At the linear response in r2SCAN level, Ba2CaGe2N2 (P21/m) shows an electron-phonon coupling λ of 0.22. Experimentally, ScS (Fm-3m) has an electron–phonon coupling constant of 0.61 (rocksalt, ceramic, by McMillan's formula, specific heat with McMillan formula). At the linear response in r2SCAN level, B1 ScS (spin-orbit: if heavy) shows an electron-phonon coupling λ of 0.87. At the linear response in r2SCAN level, tetragonal ordered Hf0.8Zr0.2C (I4/m) shows an electron-phonon coupling λ of 0.19. At the linear response in PBEsol level, tetragonal ordered Zr0.75Ti0.25N (I4/mmm) shows an electron-phonon coupling λ of 0.85.